Calculated properties

Task: estimate the HSE06 hybrid DFT result for the orthorhombic TaCuS3(102) surface in Pnma (outermost layer S, subsurface S, from the bulk band edges).
Answer: E_vac − E_VBM 6.34 eV

Task: estimate the r2SCAN+U result for the (101) surface of MnSnGeO6 in P42nm (ending in O over MnO, from the bulk band edges).
Answer: E_vac − E_VBM 7.69 eV

Task: estimate the HSE06 hybrid DFT result for the tetragonal In2AsP(001) surface in I-42d (outermost layer half a layer of In, subsurface AsP, from the bulk band edges).
Answer: E_vac − E_VBM 4.98 eV

Q: What does HSE06+D3 give for a sheet of NbOBr2 in C2 (2 layers)?
A: The E_vac − E_VBM is 6.38 eV.

Task: estimate the r2SCAN meta-GGA result for the tetragonal BeAg2GeS4(001) surface in I-4 (outermost layer half a layer of AgBe, subsurface 2 S, from the bulk band edges).
Answer: E_vac − E_VBM 6.42 eV

Q: What does HSE06 hybrid DFT give for the (110) surface of Ag2CdGeS4 in Pna21 (ending in S over Ag3GeS, from the bulk band edges)?
A: The E_vac − E_VBM is 6.64 eV.

Task: estimate the r2SCAN+D4 result for the orthorhombic GeSe(100) surface in Cmc2_1.
Answer: E_vac − E_VBM 4.89 eV
Experiment gives GeSe (orthorhombic layered, Pnma) a surface ionisation energy of 5.12 eV ((100) face, UPS).

Task: estimate the HSE06 hybrid DFT result for the trigonal Ni2SrF6(10-10) surface in P-31m (outermost layer Ni, subsurface 2 F, from the bulk band edges).
Answer: E_vac − E_VBM 8.25 eV

Task: estimate the HSE06 hybrid DFT result for the monoclinic Ru2Ca4O9(10-1) surface in P2_1/c (outermost layer half a layer of O, subsurface Ca2O0.5 (out of Ca3O), O, 3 O, CaRu2, 3 O and O, from the bulk band edges).
Answer: E_vac − E_VBM 5.13 eV

Q: What does r2SCAN meta-GGA give for the rhombohedral LiZr2As3O12(01-12) surface in R-3c (outermost layer half a layer of Li, subsurface O, from the bulk band edges)?
A: The E_vac − E_VBM is 8.41 eV.

Q: What does HSE06 hybrid DFT give for the (021) surface of LaCoB3O7 in Cmme (ending in O over 2 Co, from the bulk band edges)?
A: The E_vac − E_VBM is 6.31 eV.

Task: estimate the DFT (PBEsol) result for the trigonal ZnHgMg2Te4(11-20) surface in P3m1 (11.2 Å film).
Answer: E_vac − E_VBM 5.36 eV

Task: estimate the r2SCAN+rVV10 result for the (010) surface of Pb2Ta2O7 in Cmc21.
Answer: E_vac − E_VBM 6.79 eV

Task: estimate the HSE06 hybrid DFT result for the triclinic RbC2N7O6(001) surface in P-1 (outermost layer O, subsurface N, from the bulk band edges).
Answer: E_vac − E_VBM 8.42 eV

Task: estimate the r2SCAN+U result for the monoclinic VFe3Zn2O8(100) surface in C2/m (outermost layer FeVO4, subsurface Zn, from the bulk band edges).
Answer: E_vac − E_VBM 5.19 eV

Task: estimate the r2SCAN meta-GGA result for the (11-20) surface of Mg4HgSe5 in R3m.
Answer: E_vac − E_VBM 5.87 eV